Simulation summary

r2SCAN meta-GGA predicts that Sr3WP4 (space group P-421c) has a D_calc of 4.44 g/cc, a decomposition energy ΔEd (compound minus competing phases) of 118 meV/atom and an atomisation energy per atom of 4.29 eV per atom.
r2SCAN+rVV10 shifted to the HSE06 gap predicts that monoclinic barium vanadium selenide BaVSe3 (space group P2_1/m, no. 11) has a theoretical excess of the optical onset over the energy gap of 0.15 eV, a lowest photon energy with direct absorption coefficient α_dir ≥ 10 μm⁻¹ of 1.39 eV, a coefficient of direct absorption for 589 nm light of 15 per μm and an ideal solar cell efficiency for a 0.5 μm thick absorber with direct absorption only of 28.6 %.
r2SCAN meta-GGA gives tetragonal nickel aluminum silicide Ni5AlSi (space group P4/mmm, no. 123) a normalized volume derivative of the magnetic moment, (V/M)(dM/dV) of 2.38 and an incompressibility K of 195 GPa.
r2SCAN meta-GGA predicts that the Ca 2p level in orthorhombic CaYO(BO3) (space group Pnma, no. 62) (reference: calcium, in space group 225) has a core-level binding energy referenced to the VBM of 344.26 eV, a core-level shift of -1.94 eV, a core-level shift in the initial-state approximation of -4.86 eV and a screening correction to the initial-state core-level shift of 2.91 eV.
r2SCAN meta-GGA gives MnFe2Ru (space group I4/mmm) a mean interband ε″ (800–2500 nm) of 40.
r2SCAN+rVV10 predicts that amorphous Ge45Te55 (remark: a learned potential made the glass; its conductivities tend to be high) has a Cahill-Pohl minimum thermal conductivity at 300 K of 0.30 W/m-K, a high-temperature limit of the Cahill-Pohl minimum thermal conductivity of 0.30 W/m-K, a longitudinal sound velocity of 2.54 km s⁻¹ and a transverse speed of sound of 1.39 km s⁻¹.
r2SCAN with HSE06 band edges predicts that a native Nb interstitial in tetragonal Nb9O21(PO4) (space group I-4, no. 82) (remark: further charges may be stable; By its imaginary polar vibration the perfect crystal would distort at 0 K, and these numbers are for the undistorted form) has an E_ZPL (hole capture, initial charge +4) of 2.98 eV, a relaxation energy E_rel (hole capture, initial charge +4) of 0.97 eV, an average phonon energy for hole capture in charge state +4 of 71 meV, a lower bound on the HR factor for hole capture at charge +4 of 13.6, a classical hole capture barrier (q = +4) of 1.05 eV and an emission maximum assuming radiative hole capture by a center of charge +4 of 2.02 eV.
r2SCAN meta-GGA gives rhombohedral GaN (gallium nitride) (space group R3m, no. 160) a volume per atom of 11 Å3/atom. Experimentally, GaN (P63mc) has a volume of 11.52 Å³/atom (diffraction).
r2SCAN meta-GGA predicts that trigonal lithium lanthanum arsenide Li3LaAs2 (space group P-3m1, no. 164) has a number of 5d electrons per lanthanum atom in filled states of 2.0, a number of 4f electrons per lanthanum atom in filled states of 0.2, a mean energy of the filled lanthanum 4f states measured from the valence band edge of -1.15 eV, a number of 4s electrons per arsenic atom in filled states of 1.6, a mean energy of the filled arsenic 4s states measured from the valence band edge of -9.78 eV and a number of 4p electrons per arsenic atom in filled states of 4.4.
HSE06 hybrid DFT predicts that monoclinic intermetallic Au4Ag3Sn2(100) (space group C2/m, no. 12) (t_film = 4.4 Å) has a WF of 4.0 eV.
r2SCAN meta-GGA gives tetragonal intermetallic Zr2CrPt (space group P4/mmm, no. 123) an interband imaginary permittivity ε″ at 0.5 eV of 65, an interband imaginary permittivity ε″ at 0.75 eV of 40, an interband imaginary permittivity ε″ at 1 eV of 29, an interband imaginary permittivity ε″ at 1.25 eV of 28, an interband imaginary permittivity ε″ at 1.5 eV of 28 and an interband imaginary permittivity ε″ at 2 eV of 24.
r2SCAN+rVV10 gives C14H24FeKN8 (space group I4/m) a number of 3p electrons per potassium atom in filled states of 6.0, a mean energy of the filled potassium 3p states measured from the valence band edge of -12.06 eV, a number of 3d electrons per iron atom in filled states of 6.6, a mean energy of the filled iron 3d states measured from the valence band edge of -2.11 eV, a number of 2p electrons per carbon atom in filled states of 2.9 and a mean energy of the filled carbon 2p states measured from the valence band edge of -4.57 eV.
HSE06 hybrid DFT predicts that tetragonal niobium selenide Nb5Se4 (space group I4/m, no. 87) (sheared by +1.5% between the [001] and [100] axes) has a theoretical band gap Eg of 0.0 eV. In experiments on unstrained Nb5Se4 (I4/m), the band gap is 0 eV (a metal, no gap).
r2SCAN meta-GGA gives CdCl2-type nickel chloride an a of 3.474 Å and a c-axis length of 18.138 Å. Measurements on it find a = 3.465, c = 17.304 Å (single crystal, single-crystal X-ray diffraction).
rVV10 predicts that orthorhombic Cs2ZnGe3Se8 (space group P2_12_12_1, no. 19) has a theoretical minimum direct band gap of 0.95 eV. When it is measured, the band gap is 2.31 eV (orthorhombic).
derived from AFQMC on cohesion (with the RPA's size correction) predicts that tetragonal aluminum bismuth arsenide Al2BiAs (space group I-42d, no. 122) has a correlation energy contribution to cohesion of 1.64 eV per atom.
HSE06 hybrid DFT gives B on Si's site in zinc-blende GeSi (space group F-43m) an ε(0/−) − Ev of 0.03 eV.
HSE06 hybrid DFT predicts that La on Ca's site next to Y on Ca's site in CaF2 (space group Fm-3m) (remark: the host may rearrange around La_Ca–Y_Ca(0); the host may rearrange around La_Ca–Y_Ca(-1)) has an ε(0/−) − Ev of 8.57 eV and an Ec − ε(0/−) of 0.88 eV.
r2SCAN meta-GGA predicts that cubic ordered Ba0.25Sr0.5Ca0.25(100) (space group Fm-3m, no. 225) (outermost layer 2 Sr, subsurface BaCa) has a WF of 2.5 eV.
r2SCAN meta-GGA predicts that NbCo (space group Pm-3m) has a maximum atomic magnetic moment μ_max of 1.71 μB, a net magnetization of 0.74 T, a modulus of the electron spin polarization P(EF) of 25 % and an energy advantage of parallel spin alignment over the best alternative arrangement of 56.5 meV per magnetic atom.
r2SCAN+rVV10 predicts that RbAgMg2Br6 (space group C2/c) has a number of 4p electrons per rubidium atom in filled states of 6.0, a mean energy of the filled rubidium 4p states measured from the valence band edge of -9.19 eV, a number of 4d electrons per silver atom in filled states of 9.9, a mean energy of the filled silver 4d states measured from the valence band edge of -1.65 eV, a number of 4p electrons per bromine atom in filled states of 5.7 and a mean energy of the filled bromine 4p states measured from the valence band edge of -1.74 eV.
r2SCAN with HSE06 band edges gives S replacing O in orthorhombic TlHCO2 (thallium formate) (space group Pnna, no. 52) (remark: further charges may be stable) an ε(+/0) − Ev of 0.92 eV and an Ec − ε(+/0) of 3.49 eV.
r2SCAN+U+rVV10 predicts that monoclinic cesium thallium manganese bromide CsTl2MnBr6 (space group P2_1/c, no. 14) has a Curie temperature TC of 29 K, a mean-field critical temperature of 38 K, a Weiss temperature of 38 K, a spin-wave bandwidth of 9.5 meV, a spin-wave stiffness coefficient of 48 meV Å² and an Aex of 0.22 pJ/m.
r2SCAN with HSE06 band edges gives Zr vacancy in cubic BaZrO3 (space group Pm-3m) an ε(0/4−) − Ev of 1.40 eV and an Ec − ε(0/4−) of 3.29 eV.
r2SCAN+U shifted to the HSE06 gap gives monoclinic bismuth magnesium iron oxide BiMgFeO5 (space group P2_1/c, no. 14) a refractive index at 589 nm nearly parallel to a* of 2.10, a refractive index at 589 nm at 8° to the c axis of 2.16 and a real part of the refractive index for E ∥ b at 589 nm of 2.35.
the study of adsorption in HSE06+D4 (starting from r2SCAN's structures) predicts that hexagonal Mo3Ge2N2(0001) (space group P-6m2, no. 187) has a ΔE_ads(CO) at the HSE06-D4 level of -0.31 eV.
r2SCAN meta-GGA predicts that trigonal barium manganese plutonium oxide BaMnPuO6 (space group P-31c, no. 163) has an E_hull of 72 meV/atom, an atomisation energy per atom of 5.45 eV per atom, a D_calc of 6.32 g/cc and a formation energy E_f calculated with spin–orbit coupling (SOC) of -2.671 eV per atom.
r2SCAN meta-GGA predicts that Sc4Zn2InGa (space group R-3m) has a number of 5p electrons per indium atom in filled states of 3.0, a normalized first moment of the occupied In 5p projected density of states about EF of -2.42 eV, a number of 4s electrons per gallium atom in filled states of 1.3, a normalized first moment of the occupied Ga 4s projected density of states about EF of -6.66 eV, a number of 4p electrons per gallium atom in filled states of 2.9 and a normalized first moment of the occupied Ga 4p projected density of states about EF of -2.29 eV.
r2SCAN meta-GGA predicts that Ag3AmSe3 (space group R-3) has a magnetic moment of 0.9 μB/atom.
Boltzmann equation in the hybrid HSE06 predicts that rhombohedral RbTaO3 (rubidium tantalate) (space group R-3, no. 148) (temperature: 300) has an orientation-averaged phonon thermal conductivity at 300 K calculated with the HSE06 hybrid functional of 2.99 W/m-K, a smallest eigenvalue of κ_lat (HSE06, phonon BTE, T = 300 K) of 1.28 W/m-K, a max-to-min anisotropy ratio of the phonon thermal conductivity at 300 K from HSE06 BTE calculations of 2.99, an average fractional linewidth Γ/ω at T = 300 K from the HSE06 phonon BTE of 2.68 % and a relative coherence contribution to the lattice thermal conductivity at 300 K (BTE, HSE06) of 7.99 %.
r2SCAN+rVV10 gives triclinic C32H16Cl2N8Sn (space group P-1, no. 2) a number of 2p electrons per nitrogen atom in filled states of 3.6, a mean energy of the filled nitrogen 2p states measured from the valence band edge of -5.03 eV, a number of 1s electrons per hydrogen atom in filled states of 0.7, a mean energy of the filled hydrogen 1s states measured from the valence band edge of -6.32 eV, a number of 3p electrons per chlorine atom in filled states of 5.6 and a mean energy of the filled chlorine 3p states measured from the valence band edge of -2.23 eV.
HSE06 hybrid DFT gives tetragonal DySF (dysprosium fluorosulfide) (space group P4/nmm, no. 129) (remark: 4f levels left out) a theoretical band gap Eg of 2.2 eV.